Simulation summary

orthorhombic Mo-Fe compound MoFe3 [Pmmn, #59] by PBEsol+DMFT -> coefficient of the T-linear term in the electronic heat capacity 19.992 mJ/(mol K²)
monoclinic strontium nickel boride (Sr3Ni8B8) [C2/m, #12], double counting: fixed, bands: pbesol, kelvin: 600 by PBEsol+DMFT at 600 K with a fixed double counting -> DMFT magnetic-ion character of the band-edge states (lesser of the two edge values, 0 if there is no gap or a broad band defines it) 0.00 %, electronic heat capacity coefficient by DMFT 15 mJ/(mol K²)
orthorhombic Ca-Ga compound CaGa [Cmcm, #63] by ab initio molecular dynamics (r²SCAN, at a learned potential's melting point) -> enthalpy of fusion from ab initio molecular dynamics 29.2 kJ/mol, ΔV_fus/V_solid 3.4 %, mean atomic volume of the crystal at the computed melting point from first-principles molecular dynamics 27.76 Å³ per atom, melt density from ab initio molecular dynamics at the calculated melting temperature 3.17 g cm⁻³, mean atomic D_liq at the calculated Tm (ab initio MD) 1.2 10⁻⁵ cm²/s, AIMD density of states at the Fermi level of the liquid at the calculated melting point 0.58 per eV and atom
orthorhombic W-Ru compound WRu3 [Pmm2, #25] by r2SCAN -> hull distance 40 meV/atom, cohesive energy of the solid 6.73 eV per atom, N(EF) 0.84 per eV per atom, γ_band 7.96 mJ/(mol K²), calculated density 14.36 g cm⁻³, formation energy E_f calculated with spin–orbit coupling (SOC) -0.007 eV per atom
monoclinic lanthanum zinc nitride (La2Zn2N3) [C2/m, #12] by r2SCAN -> hull distance 0.0 meV/atom, cohesive energy of the solid 4.55 eV per atom, N(EF) 0.15 per eV per atom, γ_band 2.45 mJ/(mol K²), calculated density 7.01 g cm⁻³
monoclinic Sc4NS [C2/m, #12] by r2SCAN -> hull distance 85 meV/atom, cohesive energy of the solid 5.33 eV per atom, N(EF) 0.35 per eV per atom, γ_band 4.98 mJ/(mol K²), calculated density 3.39 g cm⁻³
La7BCl12 [R-3] by r²SCAN+rVV10 -> hull distance 64 meV/atom, cohesive energy of the solid 4.88 eV per atom, N(EF) 0.23 per eV per atom, γ_band 10.8 mJ/(mol K²), calculated density 3.85 g cm⁻³
triclinic CrSiF6 [P-1, #2] by r²SCAN+U -> vibrational entropy S_vib at T = 50 K 12.8 J/(mol K), vibrational entropy S_vib at T = 100 K 42.4 J/(mol K), vibrational entropy S_vib at T = 200 K 104.8 J/(mol K), vibrational entropy S_vib at T = 298 K 158.4 J/(mol K), vibrational entropy S_vib at T = 600 K 276.8 J/(mol K), vibrational entropy S_vib at T = 1000 K 373.6 J/(mol K)
rhombohedral VSb3Se8 [R-3m, #166] by r²SCAN+rVV10 -> vibrational entropy S_vib at T = 50 K 61 J/(mol K), vibrational entropy S_vib at T = 100 K 174 J/(mol K), vibrational entropy S_vib at T = 200 K 346 J/(mol K), vibrational entropy S_vib at T = 298 K 457 J/(mol K), vibrational entropy S_vib at T = 600 K 662 J/(mol K), vibrational entropy S_vib at T = 1000 K 814 J/(mol K)
cubic Y-Rh-Ir-In compound YRhIrIn [F-43m, #216] by r2SCAN -> hull distance 90 meV/atom, cohesive energy of the solid 5.47 eV per atom, N(EF) 0.25 per eV per atom, γ_band 2.32 mJ/(mol K²), calculated density 11.45 g cm⁻³, formation energy E_f calculated with spin–orbit coupling (SOC) -0.681 eV per atom
inverse perovskite Nd3InN by r2SCAN -> CV at 50 K 54.5 J/(mol K), CV at 100 K 87.5 J/(mol K), CV at 200 K 110.0 J/(mol K), CV at 298 K 117.0 J/(mol K), CV at 600 K 122.5 J/(mol K), CV at 1000 K 124.0 J/(mol K)
orthorhombic Y-Mg-Cu compound YMgCu [Pnma, #62] by r2SCAN -> hull distance 31 meV/atom, cohesive energy of the solid 3.42 eV per atom, N(EF) 0.64 per eV per atom, γ_band 4.50 mJ/(mol K²), calculated density 4.64 g cm⁻³
tetragonal Zr-Nb-Al compound ZrNbAl6 [P4/mmm, #123] by r²SCAN, harmonic -> high-to-low edge ratio of the lowest-lying vibrational band gap at the r2SCAN level (1 if no gap opens) 1, zero-point energy EZP from r2SCAN phonons 46.5 meV/atom, r²SCAN-calculated S_vib at 298 K 185.6 J/(mol K)
triclinic nickel vanadium oxide (NiVO3) [P-1, #2] by r²SCAN+U -> vibrational entropy S_vib at T = 50 K 2.5 J/(mol K), vibrational entropy S_vib at T = 100 K 14.0 J/(mol K), vibrational entropy S_vib at T = 200 K 49.0 J/(mol K), vibrational entropy S_vib at T = 298 K 82.0 J/(mol K), vibrational entropy S_vib at T = 600 K 156.0 J/(mol K), vibrational entropy S_vib at T = 1000 K 216.5 J/(mol K)
tetragonal Zr-Mo compound ZrMo [P4/nmm, #129] by r2SCAN -> hull distance 111 meV/atom, cohesive energy of the solid 5.65 eV per atom, N(EF) 0.90 per eV per atom, γ_band 4.22 mJ/(mol K²), calculated density 8.19 g cm⁻³
Sr3Ru4Ga4 [I-43m] by r2SCAN -> hull distance 6 meV/atom, cohesive energy of the solid 4.15 eV per atom, N(EF) 0.30 per eV per atom, γ_band 7.9 mJ/(mol K²), calculated density 6.69 g cm⁻³
cubic Laves phase YCo2, under biaxial strain of +0.8% in the (111) plane by PBEsol+DMFT -> coefficient of the T-linear term in the electronic heat capacity 12.090 mJ/(mol K²); vs experimental value: unstrained YCo2 (Fd-3m): Sommerfeld coefficient = 36.3 mJ/(mol K²)
rhombohedral yttrium scandium hafnium sulfide (YSc2HfS6) [R3, #146] by r2SCAN -> hull distance 83 meV/atom, cohesive energy of the solid 5.70 eV per atom, N(EF) 0.49 per eV per atom, γ_band 11.6 mJ/(mol K²), calculated density 4.13 g cm⁻³, formation energy E_f calculated with spin–orbit coupling (SOC) -2.069 eV per atom
orthorhombic Mg-Ga-Al compound MgGa2Al [Pnma, #62] by r2SCAN -> hull distance 52 meV/atom, cohesive energy of the solid 2.80 eV per atom, N(EF) 0.30 per eV per atom, γ_band 2.84 mJ/(mol K²), calculated density 4.39 g cm⁻³
rhombohedral scandium orthoaluminate (ScAlO3) [R3c, #161] by PET-OMAD-S (machine-learned potential) -> isotropically averaged linear thermal expansion coefficient (TEC) at 300 K 5.439 ppm/K, Grüneisen γ(300 K) 0.952, Cp(300 K) 89.75 J/(mol K), entropy at 298.15 K 70.00 J/(mol K); vs experimental value: ScAlO3 (Pnma): linear thermal expansion coefficient = 9 10⁻⁶/K (283 to 1373 K, high-temperature X-ray powder diffraction)
tetragonal Ru-Al compound RuAl2 [I4/mmm, #139] by PBEsol+DMFT -> coefficient of the T-linear term in the electronic heat capacity 0.651 mJ/(mol K²)
tetragonal lanthanum cobalt iridium arsenide (La2CoIr3As4) [P-4m2, #115] by r2SCAN -> hull distance 39 meV/atom, cohesive energy of the solid 5.41 eV per atom, N(EF) 0.44 per eV per atom, γ_band 10.4 mJ/(mol K²), calculated density 10.86 g cm⁻³, formation energy E_f calculated with spin–orbit coupling (SOC) -0.855 eV per atom
Ta2MnFe [P4/mmm], (110) surface, 8.6 Å film by PBEsol+DMFT -> coefficient of the T-linear term in the electronic heat capacity 21.104 mJ/(mol K²)
tetragonal Ag8Mg16Al7SbTe32 [I-42m, #121] by a learned potential, harmonic, on a structure that the potential relaxed and DFT didn't -> MLIP ratio of the top to the bottom of the first phonon gap (1 if gapless) 1.6, zero-point energy from a machine-learned potential 28.1 meV/atom, vibrational entropy at 298 K from a machine-learning potential 2579 J/(mol K)
orthorhombic titanium nickel germanide (TiNiGe) [Pnma, #62] by PBEsol+DMFT -> coefficient of the T-linear term in the electronic heat capacity 0.942 mJ/(mol K²)
Sr3Ca2Pt2 [C2/m] by r2SCAN -> hull distance 32 meV/atom, cohesive energy of the solid 3.64 eV per atom, N(EF) 0.32 per eV per atom, γ_band 5.32 mJ/(mol K²), calculated density 5.22 g cm⁻³, formation energy E_f calculated with spin–orbit coupling (SOC) -0.614 eV per atom
ZrCo2Al [Fm-3m] by PBEsol+DMFT -> coefficient of the T-linear term in the electronic heat capacity 22.104 mJ/(mol K²)
tetragonal Mg-Zr-Zn compound MgZrZn [P4mm, #99] by r2SCAN -> hull distance 43 meV/atom, cohesive energy of the solid 3.13 eV per atom, N(EF) 0.54 per eV per atom, γ_band 3.81 mJ/(mol K²), calculated density 5.15 g cm⁻³
triclinic Nb-Pd-Pt compound NbPd7Pt4 [P-1, #2] by r2SCAN -> hull distance 38 meV/atom, cohesive energy of the solid 5.06 eV per atom, N(EF) 0.96 per eV per atom, γ_band 27.1 mJ/(mol K²), calculated density 14.76 g cm⁻³, formation energy E_f calculated with spin–orbit coupling (SOC) -0.240 eV per atom
monoclinic manganese oxide (Mn5O8) [C2/m, #12] by r²SCAN+U, quasi-harmonic to first order, at constant pressure, with the electrons' part, if any -> r2SCAN+U isobaric heat capacity at 300 K 239 J/(mol K)
rhombohedral La-Mg-Ag compound La3Mg7Ag2 [R-3m, #166] by r2SCAN -> hull distance 36 meV/atom, cohesive energy of the solid 2.63 eV per atom, N(EF) 0.80 per eV per atom, γ_band 22.4 mJ/(mol K²), calculated density 4.31 g cm⁻³
YMoN3 [Ama2] by r2SCAN -> CV at 50 K 15.0 J/(mol K), CV at 100 K 39.5 J/(mol K), CV at 200 K 73.0 J/(mol K), CV at 298 K 92.0 J/(mol K), CV at 600 K 113.5 J/(mol K), CV at 1000 K 120.5 J/(mol K)